First-principles data

FeB4 in Pnnm / r2SCAN+DMFT at 600 K with a fixed double counting / proportion of states on the magnetic ions at the poorer edge of the DMFT band gap, defined as 0 if the gap is absent or set by a broad band 0.00 % / electronic heat capacity coefficient by DMFT 4.5 mJ/(mol K²); vs expt.: Sommerfeld coefficient 10.2 mJ/(mol K²) (from the specific heat)
HfNbInC in P6_3mc, double counting: fixed, bands: r2scan, kelvin: 600 / r2SCAN+DMFT at 600 K with a fixed double counting / proportion of states on the magnetic ions at the poorer edge of the DMFT band gap, defined as 0 if the gap is absent or set by a broad band 0.00 % / electronic heat capacity coefficient by DMFT 2.708 mJ/(mol K²)
Ti4Ta2C5 in C2/m / PBEsol+DMFT at 600 K with a fixed double counting / proportion of states on the magnetic ions at the poorer edge of the DMFT band gap, defined as 0 if the gap is absent or set by a broad band 0.00 % / electronic heat capacity coefficient by DMFT 9.1 mJ/(mol K²)
Ti2NbAl5 in I4/mmm / PBEsol+DMFT at 600 K with a fixed double counting / proportion of states on the magnetic ions at the poorer edge of the DMFT band gap, defined as 0 if the gap is absent or set by a broad band 0.00 % / electronic heat capacity coefficient by DMFT 14.96 mJ/(mol K²)